DFT results

GAM predicts that PtCuAl2 (Fm-3m, cubic) has a mean atomic volume of 14.0 A^3/atom. r2SCAN meta-GGA predicts that ScIr7 (Fm-3m) has a mean atomic volume of 14.5 A^3/atom. r2SCAN meta-GGA predicts that chalcopyrite magnesium silicon arsenide has a mean atomic volume of 23.4 A^3/atom. r2SCAN meta-GGA gives Pd5Au5Al2 (C2/m, monoclinic) a mean atomic volume of 15.8 A^3/atom. DFT-LDA gives MgAu2CoC (P4/mmm) (remark: doubtful) a mean atomic volume of 13.8 A^3/atom. As measured, AgAlS2 (P3m1) has a volume of 18.14 Å³/atom (diffraction). r2SCAN meta-GGA predicts that AgAlS2 (P3m1) has a mean atomic volume of 18.3 A^3/atom. r²SCAN+U predicts that NaTi8O13 (P1, triclinic) has a mean atomic volume of 11.6 A^3/atom. r²SCAN+D3(BJ) predicts that MgCdPt3Si (R3m, rhombohedral) has a mean atomic volume of 16.0 A^3/atom.